Computed values

When monoclinic Pu2CaB10O19 in C2 is calculated with DFT-r2SCAN, the local magnetic moment on Pu is 4.33 Bohr magnetons. We ran DFT-r2SCAN on tetragonal NbCuIn intermetallic in I4mm and found that its CIE L* is 74, its a* coordinate in CIELAB color space is 2, its b* (CIELAB color) is -4 and its chroma C* is 4. We ran DFT-r2SCAN on cubic CuIr7 intermetallic in Fm-3m (-2% biaxial strain in the (001) plane) and found that its density ρ is 21.33 g/cc, its ⟨d_NN⟩ is 2.650 Å, its minimum first-shell distance around Cu is 2.650 Å, its distance from Cu to its farthest first-shell neighbor is 2.706 Å and its ε_⊥ (normal to the (001) plane) is 2.122 %. We ran DFT-r2SCAN on KCu2F8 in I422 and found that its ħω_p is 0.71 eV, its rms Fermi velocity ⟨v_F²⟩^(1/2) is 0.52 ×10⁵ m/s, its interconnect figure of merit ρλ is 67.5 ×10⁻¹⁶ Ω m², its lowest Drude plasma frequency is 0.11 eV, its ω_p,max is 0.86 eV and its resistivity × MFP along the best axis is 46.6 ×10⁻¹⁶ Ω m². We ran r²SCAN+rVV10 shifted to the HSE06 gap on Ca4AsTe2Cl in P2/m and found that its long-wavelength index of refraction is 2.44, its electronic dielectric constant is 5.94, its refractive index at a wavelength of 589 nm is 2.68, its zero-frequency electronic birefringence Δn(0) is 0.036, its optical anisotropy Δn (589 nm) is 0.083 and its threshold energy for direct absorption of 1 per micrometer is 1.84 eV. We ran DFT-r2SCAN on orthorhombic Y2Ga2Sn intermetallic in Cmmm and found that its calculated E_gap is 0.00 eV. We ran DFT-r2SCAN on triclinic ZnKB3O6 in P-1 and found that its Fröhlich coupling constant α for electrons is 2.71, its electron-polaron binding energy E_b is 172 meV, its effective mass of the electron polaron is 1.0 m_0 and its mean longitudinal optical phonon energy is 61 meV. When Rh2O3(II)-type In2O3 is calculated with DFT-r2SCAN, the frequency of the lowest Γ-point optical mode (negative values denote imaginary frequencies) is 95.95 1/cm, the average electronic part of the relative permittivity is 4.678 and the directionally averaged long-wavelength refractive index is 2.163. When In2O3 (Ia-3) is measured, the electronic permittivity is 3.95 and the refractive index is 2.093 (at 589.3 nm, minimum-deviation prism).